1. BaSnO2 [Pmmn]: sX-LDA calculated band gap 1.73 eV
2. rock-salt gallium nitride: HSE06 calculated band gap 1.90 eV; vs experiment: GaN (wurtzite, P63mc): band gap = 3.5 eV
3. KPaVO4 [Imma]: HSE06 calculated band gap 2.67 eV
4. Bi2Sb2Te3 [R-3m]: HSE06 calculated band gap 0.00 eV
5. zirconium disulfide [Cmc2_1]: r2SCAN+D3(BJ) calculated band gap 1.29 eV; vs experiment: ZrS2 (1T octahedral layered, P-3m1): band gap = 1.68 eV
6. CsRbAuCl [R3m]: HSE06 calculated band gap 3.32 eV
7. BiInS3 [Pnma], (001) face, 6.5 Å thick layer: r²SCAN calculated band gap 2.21 eV; vs experiment: BiInS3 (Pnma): band gap = 1.3 eV (film, 500 nm, optical absorption)
8. K3RuO3 [Cmcm]: HSE06 calculated band gap 2.48 eV
9. magnesium silicon phosphide [Pna2_1]: r²SCAN calculated band gap 2.12 eV; vs experiment: MgSiP2 (chalcopyrite, I-42d): band gap = 2.34 eV (UV-vis-NIR transmittance)
10. K3NaV2Cl9 [C2/m]: r2SCAN+U+rVV10 calculated band gap 0.17 eV
11. Ag3InCl2F6 [C2/m]: HSE06 calculated band gap 0.63 eV
12. Cd2Si2PSbAs2 [C2]: MS0 calculated band gap 1.07 eV
13. Ir2Cu [P2/m]: GGA-PBEsol calculated band gap 0.00 eV
14. Ba2SrRe2N6 [C2/m]: HSE06 calculated band gap 2.84 eV
15. Ra2N2I [C2/c]: HSE06 calculated band gap 0.50 eV
16. Co3(P2O7)2 [P2_1/c]: HSE06 calculated band gap 0.33 eV
17. Mg2PtAu6 [C2/m]: HSE06 calculated band gap 0.00 eV
18. LaPaGe2O8 [I-4m2]: HSE06 calculated band gap 4.60 eV
19. IrSF [P3m1], sheet, 1L nanosheet: HISS calculated band gap 3.68 eV
20. Nb4VRu [P4/mmm]: HSE06 calculated band gap 0.00 eV
21. LaNi6Sn6 [Immm]: r²SCAN calculated band gap 0.00 eV
22. Ca3PbS4 [P4/mmm], at 2 GPa: HSE06 calculated band gap 1.67 eV
23. ScTiN2 [P4/mmm]: WC calculated band gap 0.00 eV
24. NbH10C4OS2Cl3 [P1]: HSE06 calculated band gap 3.16 eV
25. FeCo2Ni [P4/mmm]: HSE06 calculated band gap 0.00 eV
26. CsPbInCl6 [P312]: HSE06 calculated band gap 4.53 eV
27. beta-AgI [P63mc], on the r2SCAN+rVV10 structure: HSE06 calculated band gap 2.50 eV; vs experiment: band gap = 2.8 eV (wurtzite, 300 K)
28. Cs2B4O5(OH)4·H2O [P-1]: HSE06 calculated band gap 6.91 eV
29. Cd2BeO3 [Cmc2_1]: r²SCAN calculated band gap 1.18 eV
30. delta-TaNi3, +2% [100] uniaxial strain, lateral dimensions fixed: PBEsol+DMFT calculated band gap 0.00 eV
31. HfPd2Au [P4/mmm]: r²SCAN calculated band gap 0.00 eV
32. Ba3Sc2HfO9 [P-3m1]: HSE06 calculated band gap 0.00 eV